Volume, by material and method

RbMnF4 (P21/c). Calculations give 15.34 Å³/atom with r²SCAN+U and 16.33 Å³/atom with PBE+U. Experiment gives 15.33 Å³/atom (293 K, diffraction).

Ba2Cu3O4Br2 (I4/mmm). Calculations give 20.21 Å³/atom with r²SCAN+rVV10, 21.41 Å³/atom with PBE and 20.68 Å³/atom with r2SCAN. Measurements give 20.31 Å³/atom (diffraction).

K2HgO2 (I4/mmm). Calculations give 21.22 Å³/atom with r2SCAN, 22.48 Å³/atom with PBE and 19.65 Å³/atom with LDA. In the lab it is 21.47 Å³/atom (diffraction) and 21.42 Å³/atom (diffraction).

C6H4BCl3N2Se (C2/m). Calculations give 13.33 Å³/atom with PET-OMAD-S+D3(BJ) (machine-learned potential), 14.04 Å³/atom with rVV10 and 14.18 Å³/atom with r²SCAN+D3(BJ)+SOC. In the lab it is 14.43 Å³/atom (296 K, diffraction).

GdNi(SO4)(OH)3 (Pnma). Calculations give 10.19 Å³/atom with r²SCAN+U. Experiment gives 10.25 Å³/atom (223 K, diffraction).

LiPb (R-3m). Calculations give 23.53 Å³/atom with r2SCAN. Measurements give 22.21 Å³/atom (diffraction).

KZn4Sb3O12 (R3). Calculations give 12.52 Å³/atom with r2SCAN, 13.09 Å³/atom with PBE and 12.59 Å³/atom with HSE06. Experiment gives 12.44 Å³/atom (293 K, diffraction).

C2H6SeSCl2 (P21). Calculations give 14.01 Å³/atom with rVV10, 14.46 Å³/atom with HSE06+D3 and 13.79 Å³/atom with r²SCAN+rVV10. Measurements give 13.97 Å³/atom (100 K, diffraction).

C10H4Cl2N4S4 (P21/c). Calculations give 14.04 Å³/atom with r²SCAN+D3(BJ)-ATM, 13.83 Å³/atom with rVV10 and 13.69 Å³/atom with r²SCAN+rVV10. Experiment gives 14.43 Å³/atom (293 K, diffraction).

C4H12AlLi (P21/c). Calculations give 9.07 Å³/atom with r²SCAN+rVV10. Measurements give 9.75 Å³/atom (100 K, diffraction).

MnNi (P4/mmm). Calculations give 10.37 Å³/atom with LDA, 10.97 Å³/atom with PBEsol and 11.7 Å³/atom with PBE. Experiment gives 11.89 Å³/atom (diffraction).

cubic Laves phase PuNi2 (Fd-3m). Calculations give 14.86 Å³/atom with r2SCAN and 15.11 Å³/atom with PBE. In the lab it is 15.29 Å³/atom (diffraction).

tetragonal TlF (P4/nmm). Calculations give 24.13 Å³/atom with HSE06, 23.19 Å³/atom with rev-vdW-DF2 and 23.47 Å³/atom with r2SCAN. In the lab it is 21.91 Å³/atom (diffraction).

C8H10N14O4 (P-1). Calculations give 9.687 Å³/atom with rVV10, 9.701 Å³/atom with r²SCAN+D4 and 9.665 Å³/atom with r²SCAN+D3(BJ). Experiment gives 9.96 Å³/atom (150 K, diffraction).

La3Tl (Pm-3m). Calculations give 32.83 Å³/atom with PBE, 30.68 Å³/atom with PBEsol and 33.05 Å³/atom with HSE06. In the lab it is 32.39 Å³/atom (diffraction) and 33.75 Å³/atom (diffraction).

HoSb (Fm-3m). Calculations give 29.22 Å³/atom with r2SCAN, 28.8 Å³/atom with r²SCAN+rVV10 and 28.76 Å³/atom with PBEsol. In the lab it is 28.79 Å³/atom (diffraction).